DFT results

With vdW-DF2, we obtain for fluorite cadmium(II) fluoride (Fm3̄m, no. 225) a lattice parameter along the a axis of 5.547 Å. In experiments on it, a = 5.388 Å (cubic). Calculations on Ag₃Cu₃La₂Sr (P6̄2m, no. 189) (uniaxial strain ∥ [112̄0]: +1.6%) with r²SCAN yield a lattice parameter along the a axis of 7.822 Å, a lattice parameter c of 3.915 Å, a ρ_calc of 6.952 g/cm³, a mean nearest-neighbor separation of 2.810 Å, a shortest bond length from La to its first coordination sphere of 3.228 Å and a first-shell La bond distance (max.) of 3.306 Å. Calculations on NbTe4 (P4/mcc) with r²SCAN yield a lattice parameter along the a axis of 6.599 Å, a lattice parameter c of 6.940 Å, a ρ_calc of 6.631 g/cm³, a mean nearest-neighbor separation of 2.900 Å, a shortest bond length from Te to its first coordination sphere of 2.900 Å and a first-shell Te bond distance (max.) of 2.969 Å. In the lab, it shows a = 6.499, c = 6.837 Å (subcell of superstructure). Calculations on CuSnBaSe₃ (P2₁/m, no. 11) (-2% isotropic strain within the (010) plane) with r²SCAN yield a lattice parameter along the a axis of 8.731 Å, a unit-cell parameter b of 4.250 Å, a lattice parameter c of 8.893 Å, a ρ_calc of 5.821 g/cm³, a mean nearest-neighbor separation of 2.691 Å and a shortest bond length from Se to its first coordination sphere of 2.407 Å. With HSE, we obtain for Ga₂In₂Sc₃N₇ (R3m, no. 160) a lattice parameter along the a axis of 3.175 Å, a lattice parameter c of 53.48 Å, a ρ_calc of 6.422 g/cm³ and a mean nearest-neighbor separation of 2.215 Å. With rev-vdW-DF2, we obtain for HgCl2 (Pnma) a lattice parameter along the a axis of 12.663 Å, a unit-cell parameter b of 6.029 Å and a lattice parameter c of 4.315 Å. When HgCl2 (Pnma) is measured, a = 12.776, b = 5.986, c = 4.333 Å (on the paper's own axes). Calculations on C₁₄H₉I (Pnma, no. 62) (under 3 GPa) with r²SCAN+D3(BJ) yield a lattice parameter along the a axis of 22.52 Å, a unit-cell parameter b of 8.955 Å, a lattice parameter c of 4.581 Å, a ρ_calc of 2.186 g/cm³, a mean nearest-neighbor separation of 1.172 Å and a shortest bond length from H to its first coordination sphere of 1.078 Å. When C14H9I (Pnma) is measured, a = 23.161, b = 9.844, c = 4.833 Å (293 K, diffraction, on the paper's own axes). Calculations on Al₂ZnSeTe₃ (P1, no. 1) with GGA-PBEsol yield a lattice parameter along the a axis of 5.866 Å, a unit-cell parameter b of 5.869 Å, a lattice parameter c of 7.066 Å, a ρ_calc of 4.865 g/cm³ and a mean nearest-neighbor separation of 2.520 Å. With vdW-DF-cx, we obtain for B20 iron germanide a lattice parameter along the a axis of 4.605 Å. Experiment gives it a = 4.7 Å (cubic B20). Calculations on VP₂O₇ (P1, no. 1) with HSE yield a lattice parameter along the a axis of 4.346 Å, a unit-cell parameter b of 8.096 Å and a lattice parameter c of 8.092 Å. With r²SCAN, we obtain for HgBeS₂ (P4̄m2, no. 115) (uniaxial strain ∥ [001]: -2.25%) a lattice parameter along the a axis of 3.746 Å, a lattice parameter c of 5.552 Å, a ρ_calc of 5.835 g/cm³, a mean nearest-neighbor separation of 2.251 Å, a shortest bond length from Hg to its first coordination sphere of 2.533 Å and a first-shell Hg bond distance (max.) of 2.533 Å. With r²SCAN, we obtain for Au₂YGe₂ (I4/mmm, no. 139) (under 3 GPa) a lattice parameter along the a axis of 4.285 Å, a lattice parameter c of 10.48 Å, a ρ_calc of 10.84 g/cm³, a mean nearest-neighbor separation of 2.629 Å, a shortest bond length from Ge to its first coordination sphere of 2.366 Å and a first-shell Ge bond distance (max.) of 2.579 Å. With B3LYP, we obtain for Cd₄As₂I₃ (Pa3̄, no. 205) a lattice parameter along the a axis of 13.489 Å. When it is measured, a = 12.993 Å (single crystal, X-ray diffraction). With GGA-PBEsol, we obtain for Ga replacing In (Ga_{In}) (site 4 of 6) in In₆NP₃As₂ (Cm, no. 8) (5.56% Ga-doped) a lattice parameter along the a axis of 15.19 Å, a unit-cell parameter b of 4.060 Å, a lattice parameter c of 9.725 Å, a doped-site bond distance d_avg, averaged over the 4 nearest neighbours of 2.289 Å and a lattice volume change on a per-atom basis of -1.248 %. With r²SCAN, we obtain for Ga₄N₃P (Pm, no. 6) a lattice parameter along the a axis of 5.488 Å, a unit-cell parameter b of 3.344 Å and a lattice parameter c of 5.836 Å. Calculations on CuAl2-type dimanganese boride with DFT-LDA yield a lattice parameter along the a axis of 4.972 Å and a lattice parameter c of 4.027 Å. Experimentally, it has a = 5.149, c = 4.209 Å (tetragonal). With r²SCAN, we obtain for HfV8Mo2W (P3m1) (at 10 GPa) a lattice parameter along the a axis of 4.941 Å, a lattice parameter c of 7.946 Å, a ρ_calc of 9.507 g/cm³, a mean nearest-neighbor separation of 2.569 Å, a shortest bond length from V to its first coordination sphere of 2.419 Å and a first-shell V bond distance (max.) of 2.907 Å. Calculations on Ag₂KSbS₃ (P1̄, no. 2) with AM05 yield a lattice parameter along the a axis of 6.734 Å, a unit-cell parameter b of 9.402 Å, a lattice parameter c of 10.914 Å, a unit-cell parameter α of 91.32 deg, a beta of 92.56 deg and a lattice angle γ of 90.12 deg. With GGA-PBEsol, we obtain for SnCdPb₂Se₄ (R3m, no. 160) a lattice parameter along the a axis of 4.215 Å, a lattice parameter c of 41.01 Å, a ρ_calc of 7.591 g/cm³ and a mean nearest-neighbor separation of 2.945 Å. With AM05, we obtain for tetragonal CsPb2Br5 (I4/mcm) a lattice parameter along the a axis of 8.460 Å and a lattice parameter c of 16.004 Å. Experimentally, it has a = 8.48, c = 15.25 Å (body-centered tetragonal, 300 K). With PBE0, we obtain for barium magnesium fluoride (BaMgF₄) (Cmc2₁, no. 36) a lattice parameter along the a axis of 4.114 Å, a unit-cell parameter b of 14.694 Å and a lattice parameter c of 5.857 Å. Experimentally, it has a = 4.124, b = 14.501, c = 5.817 Å (200 K, diffraction, on the paper's own axes). Calculations on P replacing Ge (P_{Ge}) (next to 1 Ge, 1 Si and 2 Sn) in Si₃Ge₂Sn (Cm, no. 8) (1/12 substitution) with r²SCAN yield a lattice parameter along the a axis of 13.34 Å, a unit-cell parameter b of 4.004 Å, a lattice parameter c of 5.712 Å, a doped-site bond distance d_avg, averaged over the 4 nearest neighbours of 2.484 Å and a lattice volume change on a per-atom basis of -0.723 %. Calculations on cubic Y2O3 (Ia-3) with vdW-DF-cx yield a lattice parameter along the a axis of 10.572 Å. In experiments on Y2O3 (Ia-3), a = 10.621 Å (cubic). Calculations on Pt replacing Ni (Pt_{Ni}) in Sn₂Ni₄Ca (I4/mcm, no. 140) (1/16 substitution) with r²SCAN yield a lattice parameter along the a axis of 7.673 Å, a lattice parameter c of 7.844 Å, a doped-site bond distance d_avg, averaged over the 11 nearest neighbours of 2.765 Å and a lattice volume change on a per-atom basis of 1.522 %.